Calculated properties

At the PBEsol level, InAlN2 (space group R3m) (in the unit cell of GaAlN2) shows a mean nearest-neighbour distance of 1.852 Å and a ⟨d⟩ from the In site to its 4 NNs of 2.010 Å. According to PBEsol, LiFeP (space group P4/nmm) (+3% [001] uniaxial strain) has a calculated band gap of 0.0 eV. According to optB88-vdW, the TiMoN2O2(001) surface (space group C2/m) (12.6-Å-thick slab) has a surface IP of 6.5 eV. According to r2SCAN, smithsonite (ZnCO3) (space group R-3c) has an E_f of -1.6 eV atom⁻¹. Experiment gives ZnCO3 (R-3c) a formation enthalpy of -194.2 kcal/mol, or -1.684 eV/atom (precipitated). According to PBEsol with the coupling to phonons, CaIrSi2 (space group Cmcm) has a Sommerfeld coefficient of 6.71 mJ/(mol K²). According to r2SCAN, HfO2 (space group Pca2_1) has a D_calc of 10.47 g/cm3, an E_hull (compound itself excluded from the hull) of 20 meV/atom and a crystal binding energy relative to isolated atoms of 7.80 eV atom⁻¹. When HfO2 (monoclinic, P21/c) is measured, the cohesive energy is 7.81 eV per atom (atomization enthalpy at 298 K, thermochemical cycle). When HfO2 (phase not stated) is measured, the density is 10.2 g/cm³. According to LAK, MgO (space group Fm-3m) (pressure: 3 GPa) has an average volume per atom of 9 Å3/atom. Measurements on MgO (Fm-3m) at ambient pressure find a volume of 9.34 Å³/atom (diffraction). At the HSE06 level, Mn2TlAsTe (space group I4mm) shows a calculated Eg (direct) of 1.62 eV and a D_calc of 6.22 g/cm3. At the r2SCAN level, Mn5Si3-type Y5Si3 shows an E_f of -0.8 eV atom⁻¹. According to r2SCAN, KMnP (space group P4/nmm) has an electron density-of-states effective mass of 3.75 m_0, an electron effective mass in the lightest direction of 1.47 m_0, an electron effective mass in the heaviest direction of 1.60 m_0, a splitting between the lowest and next conduction bands at the conduction band minimum of 0.00 eV, a hole DOS mass of 3.02 m_0 and an effective hole mass mh* along the direction of smallest mass of 0.57 m_0. According to r2SCAN+rVV10, 1T-HfS2 (space group P-3m1) has an E_f of -1.8 eV atom⁻¹. According to LDA, a two-dimensional structure of Janus SnSSe (space group P3m1) (3L) has an orientationally averaged effective hole mass (harmonic average) of 0.386 m_0.